[r2SCAN] Mg3Rh2 (I4/mmm): 4d-projected local density of states at the Fermi level per eV per rhodium atom = 0.38
[r2SCAN] Y4GeAsSe2 (P2/m): elastic tensor component C11 = 144 GPa, elastic tensor component C12 = 39.0 GPa, elastic tensor component C13 = 49.1 GPa, elastic tensor component C22 = 144 GPa, elastic tensor component C23 = 49.5 GPa, elastic tensor component C33 = 126 GPa
[PBEsol] rutile titanium dioxide, +5.4% shear strain between [110] and [001]: orientationally averaged electronic relative permittivity εr,∞ = 7.917, n∞ (orientational average) = 2.814; vs measured: unstrained TiO2 (P42/mnm): electronic permittivity = 6.34 (average over crystal directions); unstrained TiO2 (rutile, P42/mnm): refractive index = 2.616 (at 589 nm, lower of two principal indices)
[r2SCAN] Zn2Hg4S3Se3 (P3m1, no. 156), -2.25% biaxial strain in the (0001) plane, other dimensions held: calculated bandgap = 0.00 eV
[HSE06] LiGdAuAl (F-43m): calculated smallest direct band-gap energy Eg,dir = 0.74 eV, calculated fundamental gap including spin–orbit effects = 0.47 eV
[GW (G₀W₀@HSE06)] Cu2MgGeSe4 (I-42m, no. 121), -3% uniaxial strain along [001]: calculated Eg (direct) = 1.317 eV
[HSE06+D3(BJ)] VSnNb2S8 (Pmm2, no. 25): largest local magnetic moment (spin contribution) = 1.542 μ_B
[r²SCAN+rVV10] TaZrC (P3m1): basal-plane resistivity scaling figure of merit (ρ0λ) = 8.671 10⁻¹⁶ Ω m², c-axis resistivity–mean free path product = 8.851 10⁻¹⁶ Ω m²
[phonons at Γ and the response to a field (r²SCAN)] rutile-type silica: static dielectric constant used in AMSET = 10.6, effective POP energy = 120 meV
[r2SCAN] KBPO4F (Cc, no. 9): me* (DOS) = 0.57 m0, NC (300 K) = 1.1e+19 per cm³, ΔE to next CB = 0.90 eV, mh* = 33 m0, DOS effective mass m*_DOS (holes) = 27 m0, valence band effective density of states Nv at 300 K = 3.5e+21 per cm³
[r²SCAN with HSE06 band edges] TaSr2N3 (C2/c, no. 15), N-site O, site 8f at 0.17 0.34 0.37, in the growth that favours it most: E_form at the VBM (q = +1) = -1.93 eV, E_form at the VBM (q = -1) = 4.00 eV
[HSE06] Cr2F5 (chromium(II,III) fluoride) (C2/c, no. 15): max abs(m) in Cr atomic spheres = 3.09 μ_B; vs measured: ordered moment = 2.66 μB (for Cr, 2 K, neutron powder diffraction)
[r2SCAN] YTaN2 (P63/mmc): lightness in the CIE L*a*b* color space = 74, a* (CIELAB colour) = 2, CIE 1976 b* coordinate = -5, C* (CIELAB color) = 6
[r2SCAN] Ti2RuIr (P4/mmm): real part of the dielectric constant at a wavelength of 633 nm = 18, imaginary part of the dielectric constant at a wavelength of 633 nm = 27
[r2SCAN] Cr3Si-type PtTi3, Pt-site Ca, 1 in 8: energy of substitution = 5.91 eV
[r²SCAN + SOC] Fe6AlSn (P4/mmm): magnetocrystalline anisotropy energy per unit volume = 1.34 MJ/m³, magnetocrystalline energy = 0.14 meV per magnetic atom, anisotropy field = 2.0 T, hardness parameter κ = 0.76, upper limit of the energy product = 586 kJ/m³, magnetic polarization J (spin only) = 1.72 T
[r2SCAN] Sn6Nb6Y (P6/mmm, no. 191): calculated fundamental gap including spin–orbit effects = 0.00 eV
[r2SCAN] Mo3Si4C7 (R3m, no. 160), at 7.5 GPa: cell volume per atom = 11.0 Å³ per atom
[GW (G₀W₀@r²SCAN)] SrTiO3 (strontium titanate) (R-3c, no. 167): QP weight at the VBM = 0.74, quasiparticle renormalization factor Z at the CBM = 0.75
[HSE06] MgThAsN (P4/nmm, no. 129), temperature: 300: lattice thermal conductivity (LTC) along the highest-LTC direction, HSE06-BTE, 300 K = 15.18 W/(m·K), average lattice thermal conductivity without isotope scattering at 300 K from the Boltzmann transport equation using HSE06 = 11.21 W/(m·K), four-phonon scattering fraction for heat-carrying phonons at 300 K (BTE, HSE06) = 6.2 %, MFP below which phonons contribute 50% of κ_lat at 300 K (HSE06, BTE) = 26.7 nm, 300 K lattice thermal conductivity (LTC) along a from the Peierls–Boltzmann equation using HSE06 = 15.18 W/(m·K), lattice thermal conductivity along the b axis at 300 K from the Boltzmann transport equation with HSE06 = 15.18 W/(m·K)
[r2SCAN] Pd2BiLiO4 (P4/nmm, no. 129), at 600 K: median free path of the heat carriers = 42 nm, κ-weighted median phonon speed = 1.8 km s⁻¹, median lifetime of heat-carrying phonons = 20 ps
[r²SCAN+rVV10] C7H16N2O4 (P21, no. 4): average Bader volume per C atom = 7.5 Å3, average Bader volume per H atom = 5.0 Å3, average Bader volume per O atom = 16.4 Å3, average Bader volume per N atom = 12.7 Å3
[r2SCAN] NbOsAs (F-43m): calculated density = 11.10 g/cc, formation energy ΔEcp relative to the most competing phases = 110 meV atom⁻¹, cohesive energy (E_coh) = 6.23 eV atom⁻¹
[r²SCAN+rVV10] Bi3Te (Pmmn, no. 59): ħω_p = 8.92 eV, Fermi velocity vF (rms) = 12.0 ×10⁵ m/s, electrical resistivity times electron MFP = 7.88 ×10⁻¹⁶ Ω m², minimum plasma frequency = 8.28 eV, largest principal plasma frequency = 9.24 eV, ρ0λ along the best axis = 7.42 ×10⁻¹⁶ Ω m²
[r2SCAN] GaInPt (P-62m, no. 189): per-atom electron population of the occupied Ga(4s) states = 1.2, DOS-weighted average of E − EF over occupied Ga 4s states = -6.58 eV, per-atom electron population of the occupied Ga(4p) states = 2.0, DOS-weighted average of E − EF over occupied Ga 4p states = -4.32 eV
[r2SCAN] In4GaP3As2 (R3m): lowest q = 0 optical phonon frequency ν_opt (minus sign if imaginary) = 35.24 1/cm
[HSE06] SnZrTiS6 (R-3, no. 148), R-3 order with 100% unlike pairs (remark: doubtful: it includes the strain energy of another functional's geometry): energy per atom referenced to the R3 atomic arrangement = -0.069 meV atom⁻¹
[HSE06] zinc-blende gallium arsenide, complex formed by an interstitial H atom and As-site N (remark: the host may rearrange around N_As–H_i(-1); shallow levels aren't counted): minimum stable charge = -1 e
[WC] AgCuBaGeS3Se (P1, no. 1) (remark: doubtful: it includes the strain energy of another functional's geometry): formation enthalpy = -0.78 eV atom⁻¹
[r2SCAN] RbGaSn (P63/mmc): cell volume per atom = 35.4 Å³ per atom
[r2SCAN] MnCo5Ge3 (P63/mcm), (10-10) surface: γ_surf = 1.37 J/m^2
[r2SCAN] Nb2MoB6 (P6/mmm): ⟨q_Bader⟩(Nb) = 1.44 e, ⟨q_Bader⟩(Mo) = 0.96 e, ⟨q_Bader⟩(B) = -0.64 e